SrLaAlO4 (I4mm) | HSE06 | calculated VBM–CBM gap 4.56 eV
Pd3Te4 (R-3m) | r2SCAN+rVV10 | abs. cross section per particle volume (small sphere in water, 400–700 nm) 19 μm²/μm³ | abs. cross section per particle volume (small sphere in water, 700–1350 nm) 2.8 μm²/μm³
Li10ZnP4S16 (P1) | r2SCAN | effective mass of holes at 3° to the ab-plane normal 1.4 m_e | hole effective mass at 3° from the normal to the ac plane 2.0 m_e | hole effective mass m$_h$* at 4° from [100] 4.6 m_e
RaMg(CO$_3$)$_2$ (R$\bar{3}$m) | HSE06 | calculated VBM–CBM gap 6.14 eV
CaMn$_8$S$_{16}$ (P$\bar{3}$m1), evaluated at temperature T = 600 K | r2SCAN+rVV10 (remark: metallic, and in good metals electrons carry most of the heat; the lattice part leaves out scattering by electrons, so may be too high) | lattice thermal conductivity (k$_L$) 3.4 W/m-K | isotopically pure lattice thermal conductivity 3.5 W/m-K | κ$_{lat}$ (grain size 100 nm) 2.9 W/m-K | phonon thermal diffusivity 1.6 mm²/s | C$_V$/V 2.09 MJ/(m³ K) | heat-capacity-weighted anharmonic linewidth (% of frequency) 2.3
AlBiV$_2$O$_8$ (P$\bar{1}$) | WC (remark: doubtful) | m$_e$* 2.00 m_e
Ca2Zn4GaSi3 (P-4m2) | r2SCAN | Ca 3d partial density of states at the Fermi level per eV per Ca atom 0.17 | Zn 3d partial density of states at the Fermi level per eV per Zn atom 0.011 | Ga 4s partial density of states at the Fermi level per eV per Ga atom 0.084 | Ga 4p partial density of states at the Fermi level per eV per Ga atom 0.23 | Si 3p partial density of states at the Fermi level per eV per Si atom 0.25
Sr$_2$Zn$_{12}$Al$_5$ (R$\bar{3}$m) | r2SCAN | principal component of the electric field gradient at the strontium site 0.29 ×10²¹ V/m² | η of the EFG at Sr 0.00 | size of the Sr NMR quadrupolar coupling C$_Q$ 2.12 MHz | highest ν$_{NQR}$(Sr) 0.354 MHz
KInAl$_2$Cl$_8$ (R$\bar{3}$) | HSE06 | calculated lowest direct bandgap 5.20 eV | calculated E$_g$^SOC 5.13 eV
Rb$_2$TlPuCl$_6$ (P2$_1$/c) | r2SCAN+U | 5f orbital population per Pu atom (occupied states) 5.2 | occupied Pu 5f band center relative to the valence band maximum -0.54 eV | 3p orbital population per Cl atom (occupied states) 5.5 | occupied Cl 3p band center relative to the valence band maximum -2.65 eV
Ti$_2$IrPtCu$_2$Al$_2$ (P$\bar{4}$m2), neutral V$_{\mathrm{Cu}}$ center (site 1 of 2), 32-atom cell, μ$_i$ = μ$_i$(pure element) | MACE-MPA-0 (machine-learned potential) (remark: doubtful: it relaxed to a cell whose proportions differ from the given one's by over 8%) | E$_f$ 0.25 eV
V4AuGaN2 (P-6m2) | r2SCAN | 3d orbital population per V atom (occupied states) 3.7 | normalized first moment of the occupied V 3d projected density of states about E$_F$ -2.60 eV | 5d orbital population per Au atom (occupied states) 9.6 | normalized first moment of the occupied Au 5d projected density of states about E$_F$ -4.90 eV | 4s orbital population per Ga atom (occupied states) 1.2 | normalized first moment of the occupied Ga 4s projected density of states about E$_F$ -6.72 eV
PtAg$_3$ (P6$_3$/mmc) | HSE06 | calculated VBM–CBM gap 0.00 eV
BeTeS (7.7% S) (F$\bar{4}$3m), random solid solution | HSE06 | calculated VBM–CBM gap 2.68 eV
K3CeBi2S6 (potassium cerium bismuth sulfide) (No. 12) | r2SCAN+rVV10 | local magnetic moment on Ce 1.00 μ_B
B1 strontia | LDA | volume 16.4 Å3/atom [experiment: volume = 17.19 Å³/atom (298 K, diffraction)]